compound & space group & method & bulk modulus [GPa] & expt. \\
\hline
Pt$_2$Mg$_3$ & P-3m1 & GGA-PBEsol & 93 & - \\
normal spinel MgAl$_2$O$_4$ & - & BEEF-vdW & 180 & bulk modulus = 194 GPa (cubic spinel, single crystal, high-pressure single-crystal XRD) \\
Na$_4$P$_2$O$_7$ & P2$_1$2$_1$2$_1$ & r²SCAN & 50 & - \\
YRuPdSi$_2$ & I-4m2 & r²SCAN & 158 & - \\
Hf3NiIr2Al3 & P-62m & r²SCAN & 176 & - \\
Cr$_2$Ni$_3$Rh$_4$ & C2/m & r²SCAN & 199 & - \\
SrYAgTe$_2$S & Cmcm & r2SCAN+rVV10 & 49 & - \\
V$_5$Al$_4$ & I4/mmm & r²SCAN & 129 & - \\
ZnNiHfO$_4$ & Imma & r2SCAN+U & 169 & - \\
CaAu$_2$Zn$_2$Ga$_2$ & R-3m & r²SCAN & 74 & - \\
CaY$_2$Ag$_3$In$_3$ & Amm2 & r²SCAN & 67 & - \\
NbNi2Zn & P4/mmm & r²SCAN & 187 & - \\